Simulation summary

CsSnS2 (space group C2) was studied in HSE, where its calculated smallest direct band-gap energy E_g,dir equals 2.72 eV.

Within HSE, Br1 P1 Sr2 (space group R-3m) is found to have a calculated smallest direct band-gap energy E_g,dir of 2.36 eV.

LiLaF4 (space group I41/a) was studied in HSE, where its calculated smallest direct band-gap energy E_g,dir equals 9.93 eV.

Within HSE, Bi2 Cl1 La1 O4 (space group P4/mmm) is found to have a calculated smallest direct band-gap energy E_g,dir of 2.70 eV. When Bi2 Cl1 La1 O4 (P21/c) is measured, the band gap is 2.79 eV (powder, optical absorption edge).

Within HSE, Li2HgZrF8 (space group I-4) is found to have a calculated smallest direct band-gap energy E_g,dir of 6.34 eV.

Within r2SCANh, Hf1 O6 Ti2 (space group C2/m) is found to have a calculated smallest direct band-gap energy E_g,dir of 3.80 eV, a mass per unit volume of 6.71 g cm⁻³ and a ΔE vs. competing phases of 224 meV per atom.

Within HSE, Cu1 K2 Li1 O2 (space group Fmmm) is found to have a calculated smallest direct band-gap energy E_g,dir of 3.03 eV.

Ba1 S1 Se1 (space group P4/mbm) was studied in r²SCAN, where its calculated smallest direct band-gap energy E_g,dir equals 1.59 eV.

Within HSE, Br5 Ca2 Cs1 (space group I4/mcm) is found to have a calculated smallest direct band-gap energy E_g,dir of 5.46 eV.

O2 Te1 (space group P3_221) was studied in HSE, where its calculated smallest direct band-gap energy E_g,dir equals 3.85 eV. Experiment gives O2 Te1 (alpha-O2 Te1 (paratellurite), P41212) a smallest direct gap of 3.79 eV (powder, diffuse reflectance spectroscopy).

Within HSE, Cs1 Pa1 Se3 (space group P6_3/mmc) is found to have a calculated smallest direct band-gap energy E_g,dir of 1.47 eV.

Within HSE, NO3Br (space group P21/m) is found to have a calculated smallest direct band-gap energy E_g,dir of 4.12 eV.

Within HSE, La1 Lu1 O3 (space group P2_1/m) is found to have a calculated smallest direct band-gap energy E_g,dir of 5.64 eV and a mass per unit volume of 8.28 g cm⁻³. In experiments on La1 Lu1 O3 (Pnma), the optical gap is 5.6 eV (at an unstated temperature, on a single crystal).

LiNbO3-type MgTiO3 (space group R3c) was studied in HSE, where its calculated smallest direct band-gap energy E_g,dir equals 5.31 eV. When MgTiO3 (geikielite, R-3) is measured, the band gap is 3.7 eV.

Within HSE, Ba1 Cu1 S2 (space group Cmce) is found to have a calculated smallest direct band-gap energy E_g,dir of 1.36 eV.

Ge1 H1 Rb1 Si1 (space group Pmn2_1) was studied in HSE, where its calculated smallest direct band-gap energy E_g,dir equals 1.73 eV.

Within HSE, Ga2 O3 (space group Cc) is found to have a calculated smallest direct band-gap energy E_g,dir of 4.05 eV. As measured, Ga2 O3 (β, C2/m) has a smallest direct gap of 4.9 eV (ARPES).

Within r²SCAN, Ag1 As1 Se2 (space group P2/c) is found to have a calculated smallest direct band-gap energy E_g,dir of 1.17 eV. When Ag1 As1 Se2 (rocksalt (B1), Fm-3m) is measured, the band gap is 0.9 eV.

Fe1 N1 (space group P6_3mc) was studied in r²SCAN, where its calculated smallest direct band-gap energy E_g,dir equals 0.98 eV.

Within HSE, Ba2 Br3 Ca1 I3 (space group P-62m) is found to have a calculated smallest direct band-gap energy E_g,dir of 4.04 eV.

Within r2SCAN+rVV10, Mn1 Nb1 S3 (space group R32) is found to have a calculated smallest direct band-gap energy E_g,dir of 0.26 eV.

Within HSE, K2NiF4-type Rb2CdCl4 is found to have a calculated smallest direct band-gap energy E_g,dir of 5.00 eV.

Within HSE, Au1 I4 Sb1 (space group C2/m) is found to have a calculated smallest direct band-gap energy E_g,dir of 2.25 eV.

Within r2SCAN+U, K1 Mn2 O4 (space group C2/c) is found to have a calculated smallest direct band-gap energy E_g,dir of 1.62 eV.